WTaSi (space group P3m1) | PET-MAD-S 1.6 (machine-learned potential) | minimum optical phonon frequency ω_min at the Γ point (imaginary modes negative): 80.33 cm-1
GeF4, sheet | r2SCAN+SOC | minimum optical phonon frequency ω_min at the Γ point (imaginary modes negative): 146.9 cm-1
2H-SnS2 (space group P-3m1) | PBE+D3(BJ) | minimum optical phonon frequency ω_min at the Γ point (imaginary modes negative): 202.0 cm-1
löllingite-type RuAs2, at 6 GPa | DFT-PBEsol | minimum optical phonon frequency ω_min at the Γ point (imaginary modes negative): 131.2 cm-1 | Tr(κL)/3 at 300 K: 43.44 W/(m·K) | Tr(κL)/3 at 300 K with zero isotopic mass variance: 46.16 W/(m·K) [expt.: RuAs2 (Pnnm) at ambient pressure: thermal conductivity 16 W/(m K) (polycrystal, 295 K, laser flash)]
TiPtAl2 (space group P3m1) | DFT-r2SCAN | minimum optical phonon frequency ω_min at the Γ point (imaginary modes negative): 92.99 cm-1
HgCdPCl (space group Pmm2), +2.4% biaxial strain in the (010) plane | PBE+D3(BJ) | minimum optical phonon frequency ω_min at the Γ point (imaginary modes negative): 52.09 cm-1
alpha-Mg3Sb2, at 1 GPa | DFT-PBEsol | minimum optical phonon frequency ω_min at the Γ point (imaginary modes negative): 77.52 cm-1 | Tr(κL)/3 at 300 K: 2.059 W/(m·K) | lattice contribution to the thermal conductivity normal to the c axis at 300 K: 1.969 W/(m·K) | κL,c(300 K): 2.238 W/(m·K) | Tr(κL)/3 at 300 K with zero isotopic mass variance: 2.069 W/(m·K) [expt.: Mg3Sb2 (P-3m1) at ambient pressure: thermal conductivity 2.08 W/(m K) (295 K), thermal conductivity 1.55 W/(m K) (single crystal, in the basal plane, steady state below 300 K)]
cubic ReO3, at 20 GPa | DFT-PBEsol | minimum optical phonon frequency ω_min at the Γ point (imaginary modes negative): 356.6 cm-1
senarmontite (Sb2O3) | rev-vdW-DF2 | minimum optical phonon frequency ω_min at the Γ point (imaginary modes negative): 56.39 cm-1
VTiC2 (space group P4/mmm) | DFT (LDA) | minimum optical phonon frequency ω_min at the Γ point (imaginary modes negative): 297.2 cm-1
c-BN, -3% biaxial strain in the (001) plane | DFT-PBE | minimum optical phonon frequency ω_min at the Γ point (imaginary modes negative): 1098 cm-1
MgHgSeTe (space group R3m) | PET-OMAD-S (machine-learned potential) | minimum optical phonon frequency ω_min at the Γ point (imaginary modes negative): 20.77 cm-1
AgAl6 (space group R-3) | DFT-r2SCAN | minimum optical phonon frequency ω_min at the Γ point (imaginary modes negative): 106.6 cm-1
Pd2Si (space group Fm-3m) | DFT-r2SCAN | minimum optical phonon frequency ω_min at the Γ point (imaginary modes negative): 188.1 cm-1
TaRb3O8 (space group I-42m) | PET-OMAD-S (machine-learned potential) | minimum optical phonon frequency ω_min at the Γ point (imaginary modes negative): 32.87 cm-1
Al3W2 (space group I4/mmm) | PET-MAD-S 1.6 (machine-learned potential) | minimum optical phonon frequency ω_min at the Γ point (imaginary modes negative): 118.5 cm-1
In2PAs (space group P-4m2) | MACE-MPA-0 (machine-learned potential) | minimum optical phonon frequency ω_min at the Γ point (imaginary modes negative): 65.14 cm-1
B2 AgMg (space group Pm-3m), +1.5% biaxial strain in the (001) plane | EAM (force field) | minimum optical phonon frequency ω_min at the Γ point (imaginary modes negative): 226.7 cm-1
Cu2AgSb (space group P-6m2) | PET-OMat-S (machine-learned potential) | minimum optical phonon frequency ω_min at the Γ point (imaginary modes negative): 83.88 cm-1
RuMoWTa (space group F-43m) | DFT-r2SCAN | minimum optical phonon frequency ω_min at the Γ point (imaginary modes negative): 119.8 cm-1 | λ: 1.024 | electron mean free path (EMFP) at 300 K: 2.815 nm
AuPtBa2As2 (space group P-6m2) | DFT-PBEsol | minimum optical phonon frequency ω_min at the Γ point (imaginary modes negative): 49.91 cm-1
B1 PbS, +3% biaxial strain in the (111) plane | DFT-PBEsol | minimum optical phonon frequency ω_min at the Γ point (imaginary modes negative): 19.35 cm-1
MoWGeSi (space group P3m1) | PET-MAD-S 1.6 (machine-learned potential) | minimum optical phonon frequency ω_min at the Γ point (imaginary modes negative): 176.6 cm-1
vacancy-ordered double perovskite TiCs2Cl6 | DFT-PBEsol | minimum optical phonon frequency ω_min at the Γ point (imaginary modes negative): 48.98 cm-1